Simulation summary

[r2SCAN+U] TiF₂ (Fm3̄m, No. 225): calculated smallest direct band-gap energy E_g,dir = 2.56 eV
[r2SCAN] TeOF2 (P41): volume = 15 Å³/atom [expt.: TeOF2 (P21): volume 15.07 Å³/atom (diffraction)]
[Stillinger-Weber (force field)] zinc-blende ZnSe (F4̄3m, No. 216), under biaxial strain of -2.4% in the (001) plane, other dimensions fixed: total energy per atom referenced to zero strain = 12.03 meV/atom, average in-plane normal stress (+ tensile, − compressive) = -3.815 GPa
[r2SCAN] AuBP₂ (P4₂/ncm, No. 138): magnetic moment per atom = 0.0 Bohr magnetons per atom
[LDA] chalcopyrite ZnGeP₂ (I4̄2d, No. 122): heat of formation = -0.2 eV atom⁻¹ [expt.: formation enthalpy -96.7 kJ/mol, or -0.251 eV/atom]
[r2SCAN] CaTiSi₂O₆ (C2/c, No. 15): calculated smallest direct band-gap energy E_g,dir = 0.88 eV
[r2SCAN] TiSiC2 (R3m): heat of formation = -0.2 eV atom⁻¹
[r2SCAN] Y3S2F5 (R-3m): heat of formation = -3.8 eV atom⁻¹